DFT results

At the HSE06@PBE level, CaC2 (space group I4/mmm) (+2.4% biaxial strain in the (100) plane) shows a theoretical smallest direct gap of 3.660 eV.
According to B3LYP, cubic OSSn (space group P213) (+3% [110] uniaxial strain) has a theoretical smallest direct gap of 1.261 eV.
At the rSCAN level, tetragonal GaN2Y (space group P-4m2) shows a theoretical smallest direct gap of 2.211 eV.
According to HSE06@PBE, tetragonal GeN8Si5 (space group I-4) (+0.8% biaxial strain parallel to (001)) has a theoretical smallest direct gap of 5.151 eV.
At the GGA-PBE level, rhombohedral BiRh2SbZr2 (space group R3m) (+0.5% [0001] uniaxial strain) shows a theoretical smallest direct gap of 1.413 eV.
At the HSE level, a 2D form of platinum(IV) selenide (bilayer, parallel stacking, Se above subsurface Se) shows a theoretical smallest direct gap of 1.270 eV.
According to GW (G₀W₀@PBE), trigonal AlBNP (space group P3m1) (under an applied pressure of 2 GPa) has a theoretical smallest direct gap of 2.392 eV.
At the GW (G₀W₀@PBE) level, wurtzite magnesium selenide shows a theoretical smallest direct gap of 4.142 eV. As measured, MgSe (zinc blende, F-43m) has a band gap of 4.05 eV (300 K).
At the HSE level, tetragonal AsMgNa (space group P4/nmm) shows a theoretical smallest direct gap of 1.784 eV.
According to PBE+D4, tetragonal AlAs4Ga2In (space group P-4m2) (in the InGa2AlP4 lattice) has a theoretical smallest direct gap of 1.049 eV.
At the GW (G₀W₀@PBE) level, wurtzite AlN (space group P63mc) (-2.25% biaxial strain in the (0001) plane, other dimensions held) shows a theoretical smallest direct gap of 6.240 eV. Measurements on unstrained AlN (wurtzite, P63mc) find a band gap of 6.2 eV (300 K, direct).
According to MS2, rhombohedral Ga3InP4 (space group R3m) (+3% biaxial strain parallel to (0001)) has a theoretical smallest direct gap of 1.177 eV.
According to PBE0@PBE, cubic BAs (space group F-43m) (+3% biaxial strain in the (001) plane) has a theoretical smallest direct gap of 4.217 eV. Experimentally, unstrained BAs (zinc blende, F-43m) has a smallest direct gap of 4.12 eV (300 K, spectroscopic ellipsometry).
At the HSE06@PBE level, tetragonal Ba2ClF2I (space group P4mm) (-0.5% [110] uniaxial strain) shows a theoretical smallest direct gap of 5.463 eV.
At the HSE06@PBE level, the (010) facet of orthorhombic ditantalum pentoxide (space group Cmmm) (film thickness 13.0 Å) shows a theoretical smallest direct gap of 3.856 eV. Experiment gives bulk Ta2O5 (Amm2) a band gap of 4.0 eV (powder, diffuse reflectance).
At the PBE0@PBE level, cubic beryllium tungstate (space group F-43m) shows a theoretical smallest direct gap of 7.461 eV.
At the RPBE level, wurtzite ZnO (space group P63mc) shows a theoretical smallest direct gap of 0.767 eV. As measured, ZnO (P63mc) has a band gap of 3.4 eV (wurtzite, 300 K).
At the GW (G₀W₀@PBE) level, B1 lithium fluoride (+1.5% [001] uniaxial strain) shows a theoretical smallest direct gap of 13.42 eV. Experiment gives unstrained LiF (Fm-3m) a band gap of 13.6 eV (direct, at zone centre).
According to GGA-PBE, cubic trilithium bismuthide has a theoretical smallest direct gap of 0.990 eV.
According to MS2, cubic dilithium sulfide (under an applied pressure of 6 GPa) has a theoretical smallest direct gap of 5.454 eV.
At the r²SCAN level, monoclinic AsGaInP (space group Pm) (+3% biaxial strain parallel to (100)) shows a theoretical smallest direct gap of 0.368 eV.
According to HSE, a sheet of BiSbSe2Te (space group R3m) (2 layers) has a theoretical smallest direct gap of 0.960 eV. Experiment gives bulk BiSbSe2Te (tetradymite solid solution, R-3m) a band gap of 0.3 eV (77 K, scanning tunneling spectroscopy).
At the revPBE level, trigonal AsGa2InP2 (space group P3m1) shows a theoretical smallest direct gap of 0.721 eV.
According to GGA-PBEsol, tetragonal CdLiPS4 (space group I-4) has a theoretical smallest direct gap of 3.054 eV.